| crystal | symmetry | system | method | remark | net magnetic moment [μB/atom] | experimental value |
|---|---|---|---|---|---|---|
| Hf4PdC3 | P6_3/mmc, hexagonal | - | r²SCAN+rVV10 | - | 0.00 | - |
| Cs2PbMnCl6 | Fm-3m, cubic | - | r²SCAN+U+rVV10 | - | 0.00 | - |
| Sc3Fe2Si4 | C2/m, monoclinic | - | r²SCAN | - | 0.00 | - |
| PbSb2O6-type MnSb2O6 | - | - | HSE06 | - | 0.00 | saturation moment per atom = 0.5444 μB (powder, in a saturating field, 2.4 K, pulsed-field magnetisation up to 25 T) |
| NaCrSi2O6 | C2/c | - | r²SCAN+U | - | 0.30 | - |
| Fe2WO6 | R3m, rhombohedral | - | r²SCAN | - | 0.00 | - |
| Mg2VTaN4 | P2/m | - | r²SCAN | - | 0.00 | - |
| Ca2EuAsCl3 | P4/mmm, tetragonal | - | r²SCAN+rVV10 | - | 1.00 | - |
| HfTiMnCo | P4mm, tetragonal | - | r²SCAN | - | 0.00 | - |
| MgMnTe2 | P-4m2, tetragonal | - | r²SCAN+rVV10 | - | 0.00 | - |
| CaSc2O4 | Pnma, orthorhombic | - | SCAN | - | 0.00 | - |
| ZrNi9Zn2 | R-3m, rhombohedral | - | r²SCAN | - | 0.24 | - |
| AsNiO3 | Pnma, orthorhombic | - | PBEsol | not the ground state | 0.20 | - |
| Ba3MnMo2O9 | C2, monoclinic | - | r²SCAN+U | - | 0.20 | - |
| Ca2PdAuN | P4/mmm, tetragonal | - | r²SCAN | - | 0.00 | - |
| MgVN2 | P63/mmc | on the lattice of MgMoN2 | OFR2 | - | 0.22 | - |
| Co4PdCu | P-6, hexagonal | - | WC | - | 1.18 | - |
| Fe6PtPd | Fm-3m, cubic | uniaxial strain ∥ [001]: +1% | PBEsol | - | 2.06 | - |
| Rb2CrF5 | P4/mmm, tetragonal | ε_biax = +3% in the (001) plane | PBEsol+U | - | 0.00 | - |
| Cr6NiIr5 | Immm, orthorhombic | - | r²SCAN | - | 0.00 | - |
| Hf6ZnAl2 | I4/mmm, tetragonal | - | r²SCAN | - | 0.00 | - |
| YMn6Ge6 | P6/mmm | - | r²SCAN | - | 0.00 | - |
| Ni6Cu5Ga | Immm, orthorhombic | - | r²SCAN | - | 0.00 | - |
| PuGeF7 | P21 | - | r²SCAN | - | 0.56 | - |
| PbGe3 | P-4m2 | - | r²SCAN+rVV10 | - | 0.00 | - |
| Sc2CoSi2 | C2/m, monoclinic | - | r²SCAN | - | 0.09 | - |
| Heusler FeCo2In | Fm-3m | - | LDA | - | 1.24 | - |
| SrCdPF | P4/nmm | - | r²SCAN+rVV10 | - | 0.00 | - |
| Co3PtN | Pm-3m | - | HSE12 | - | 1.23 | - |
| NbFe10Co16Ni8Ga13 | Pmm2, orthorhombic | - | r²SCAN | the magnetic order is undecided | 1.17 | - |
| CuCo11O16 | P2/m, monoclinic | - | r²SCAN+U | - | 0.00 | - |
| Ni4AuIn | C2/m, monoclinic | using the Pd4AuIn cell parameters | PBEsol | - | 0.16 | - |